Calculated properties

Mg3Fe3O8 [#166] by DFT-r2SCAN -> calculated band gap 0.00 eV
α-tin, (001)-plane biaxial strain: -3% by DFT (LDA) -> calculated band gap 0.00 eV [observed: unstrained Sn (Fd-3m): band gap 0 eV (at an unstated temperature)]